Benchmark for alpha-MgH2

Formation energy
- measured: -75.3 kJ/mol, or -0.26 eV/atom (formation enthalpy, 298.15 K)
- measured: -74 kJ/mol, or -0.256 eV/atom (formation enthalpy, 298 K)
- measured: -76.1 kJ/mol, or -0.263 eV per atom (formation enthalpy)
- calculated, DFT-r2SCAN: -0.265 eV/atom
- calculated, PBE0: -0.232 eV/atom
- calculated, SCAN: -0.28 eV/atom
- calculated, optB88-vdW: -0.308 eV/atom
- calculated, MS2: -0.312 eV/atom
- calculated, DFT-HSE06: -0.224 eV/atom
- calculated, DFT (LDA): -0.303 eV/atom
- calculated, vdW-DF3-opt2: -0.264 eV/atom
- calculated, optB86b-vdW: -0.255 eV/atom
- calculated, OFR2: -0.239 eV/atom
- calculated, DFT-PBE: -0.182 eV/atom
- calculated, revPBE: -0.122 eV/atom
- calculated, HSE06+D3: -0.254 eV/atom
- calculated, LAK: -0.281 eV/atom

Lattice constant c
- measured: 3.021 Å (rutile, 298 K)
- calculated, BLYP: 3.002 Å
- calculated, revPBE+D3: 2.985 Å
- calculated, DFT (LDA): 2.973 Å
- calculated, optB86b-vdW: 3.008 Å
- calculated, PBE0: 2.999 Å
- calculated, DFT-r2SCAN: 2.99 Å
- calculated, B3LYP: 2.988 Å
- calculated, DFT-PBE: 3.008 Å
- calculated, DFT-PBEsol: 3.006 Å
- calculated, rev-vdW-DF2: 3.005 Å
- calculated, vdW-DF3-opt2: 2.999 Å
- calculated, r2SCAN+D4: 2.99 Å
- calculated, optB88-vdW: 2.995 Å
- calculated, vdW-DF2: 3.003 Å

Lattice constant a
- measured: 4.517 Å
- measured: 4.517 Å (rutile, 298 K)
- measured: 4.52 Å (β, rutile type)
- measured: 4.501 Å (α, rutile)
- calculated, DFT-PBEsol: 4.472 Å
- calculated, DFT-PBE: 4.508 Å
- calculated, DFT-r2SCAN: 4.478 Å
- calculated, DFT-HSE06: 4.488 Å
- calculated, vdW-DF-cx: 4.51 Å
- calculated, PBE0: 4.487 Å
- calculated, SCAN: 4.468 Å
- calculated, vdW-DF3-opt2: 4.496 Å
- calculated, r2SCAN0: 4.468 Å
- calculated, HSEsol: 4.46 Å
- calculated, r2SCAN+rVV10: 4.473 Å
- calculated, HSE06+D3: 4.404 Å
- calculated, DFT (LDA): 4.427 Å
- calculated, B3LYP: 4.514 Å

Entropy at 300 K
- measured: 31.1 J/(mol K) (standard entropy, single crystal, 298 K)
- measured: 31.09 J/(mol K) (standard entropy, 298.15 K)
- measured: 31 J/(mol K) (standard entropy, 298 K)
- calculated, DFT (LDA): 32.31 J/(K mol MgH2)
- calculated, PET-OMAD-S (machine-learned potential): 32.58 J/(K mol MgH2)
- calculated, DFT-PBEsol: 32.7 J/(K mol MgH2)
- calculated, DFT-r2SCAN: 29.77 J/(K mol MgH2)

Bulk modulus
- measured: 45 GPa (TiO2 type)
- measured: 43 GPa (give or take 2, at room temperature)
- calculated, DFT-r2SCAN: 53 GPa
- calculated, PET-OMat-S (machine-learned potential): 49.66 GPa
- calculated, PET-OMAD-S (machine-learned potential): 53.46 GPa
- calculated, DFT-PBEsol: 51.8 GPa
- calculated, PBE+D4: 46.75 GPa
- calculated, PET-MAD-S 1.6 (machine-learned potential): 51.46 GPa
- calculated, DFT (LDA): 54.65 GPa

Density
- measured: 1.42 g/cm³ (β, rutile type, calculated from unit cell)
- measured: 1.45 g/cm³
- calculated, r2SCAN+rVV10: 1.46 g/cm³
- calculated, DFT-HSE06: 1.45 g/cm³
- calculated, DFT-r2SCAN: 1.45 g/cm³
- calculated, DFT-PBE: 1.43 g/cm³
- calculated, DFT (LDA): 1.498 g/cm³
- calculated, r2SCANh: 1.46 g/cm³
- calculated, DFT-PBEsol: 1.456 g/cm³